formula & space group & system & functional & remark & result & expt. \\
\hline
Na$_2$PaU$_2$Se$_6$ & No. 12 & - & r2SCAN+rVV10 & - & energy above hull 50 meV/atom; cohesive energy 4.96 eV/atom; density 6.49 g/cm³; formation energy with spin-orbit coupling -1.543 eV/atom & - \\
AlHBr$_4$ & No. 15 & - & r2SCAN+rVV10 & - & hole density of states mass 3.6 m_e; effective density of valence states at 300 K 1.7e+20 per cm³; distance to the next valence band 0.00 eV & - \\
A15 Mo$_3$Ge & - & neutral V$_\text{Mo}$ center, Mo-rich & DFT-r2SCAN & - & unrelaxed formation energy 2.31 eV; change of net moment 0.0 μB & - \\
Cd$_2$Sc$_2$O$_5$ & No. 12 & - & DFT-r2SCAN & - & formation energy -2.63 eV per atom & - \\
Ca2ZnFeSi4O12 & C2 & - & r2SCAN+U & - & bulk over shear modulus 2.42; longitudinal sound speed 6.97 km/s; transverse sound speed 3.60 km/s; mean sound speed 4.03 km/s; Debye temperature 536 K; minimum lattice thermal conductivity 1.6 W/(m K) & - \\
CsRbGeBr$_4$ & No. 107 & - & DFT-r2SCAN & - & lowest optical phonon at the zone centre (negative if imaginary) -59.03 cm⁻¹ & - \\
SiSe & Cmcm & - & B3LYP & - & volume 42.3 Å³ per atom & - \\
413 MAX phase Ti$_4$AlN$_3$ & - & - & DFT-r2SCAN & - & lattice constant a 2.981 Å; lattice constant c 23.39 Å & a = 2.99, c = 23.37 Å \\
cubic Fe(100)/rhombohedral CuCrO$_2$(1$\bar{1}$02) & - & - & r2SCAN+rVV10 with HSE06 band edges & this method failed a lab check: a barrier's change between two metals on one substrate & electron barrier 1.23 eV; hole barrier 2.03 eV & - \\
Ba$_4$SnO$_6$ & No. 167 & - & DFT-r2SCAN & - & bulk modulus 84 GPa & - \\
trigonal BaSi$_2$ & - & -2.25% biaxial strain in the (11-20) plane & MACE-MPA-0 (machine-learned potential) & - & volume 25.1 Å³ per atom & unstrained BaSi2 (P-3m1): volume 25.20 Å³/atom (diffraction) \\
CuC$_4$N$_3$ & No. 46 & - & rVV10 & - & bulk modulus 37 GPa & - \\
Sc$_4$MgIr$_2$Cu & No. 166 & - & DFT-r2SCAN & - & quadrupole coupling size (Cu) 3.03 MHz; highest NQR line (Cu) 1.51 MHz & - \\
RaSr$_2$Sb$_2$ & No. 164 & - & r2SCAN+rVV10 & - & energy above hull 0.0 meV/atom; cohesive energy 3.46 eV/atom; density 4.89 g/cm³; formation energy with spin-orbit coupling -1.226 eV/atom & - \\
LiMnC2O6 & R-3 & - & DFT-r2SCAN & - & magnetic moment 0.40 μB per atom & - \\
LaCuOSe & No. 129 & V$_\text{O}$ center, in the growth that favours it most & r2SCAN with HSE06 band edges & further charges may be stable & formation energy with Fermi level at valence band top (charge +2) 0.40 eV; formation energy with Fermi level at valence band top (charge +1) 1.34 eV; formation energy with Fermi level at valence band top (charge 0) 3.25 eV & - \\
inverse spinel Zn$_2$SnO$_4$ & No. 74 & V$_\text{O}$ center, site 8h at 0 0.02 0.23 & r2SCAN with HSE06 band edges & further charges may be stable & zero phonon line (hole capture at charge +1) 1.94 eV; relaxation energy (hole capture at charge +1) 0.98 eV; mean phonon energy (hole capture at charge +1) 42 meV; lower bound on the Huang Rhys factor (hole capture at charge +1) 23.2; classical barrier to nonradiative capture (hole capture at charge +1) 0.24 eV; emission peak if radiative (hole capture at charge +1) 0.96 eV & - \\
SbN9 & R-3 & at 6 GPa & PET-OMat-S+D3(BJ) (machine-learned potential) & without LO-TO splitting & highest zone-center phonon 2283 cm⁻¹ & - \\
LaYO$_3$ & No. 73 & neutral V$_\text{O}$ center, site 16f at 0.13 0.1 0.85, O-rich & DFT-r2SCAN & - & unrelaxed formation energy 7.00 eV; change of net moment 0.0 μB & - \\
descloizite (PbZnVO$_4$(OH)) & - & - & r2SCAN shifted to the HSE06 gap & - & refractive index at long wavelengths 2.15; electronic permittivity 4.61; refractive index at 589 nm 2.22; birefringence at long wavelengths 0.041; birefringence at 589 nm 0.053; Abbe number 22 & size of the birefringence 0.165 (descloizite) \\
amorphous Sb45Te55 & - & - & r2SCAN with HSE06's shift & a learned potential made the glass & refractive index at 1550 nm 5.075 & - \\
TiMo5Pt2 & P-4m2 & - & PET-OMat-S (machine-learned potential) & without LO-TO splitting & highest zone-center phonon 312 cm⁻¹ & - \\
Hf3C2As & P63/mmc & - & DFT-r2SCAN & - & volume 14.7 Å³ per atom & - \\
Li2BaGeSe2S2 & Fmm2 & on the lattice of Li2PbGeSe2S2 & DFT-PBEsol & without LO-TO splitting & highest zone-center phonon 397 cm⁻¹ & - \\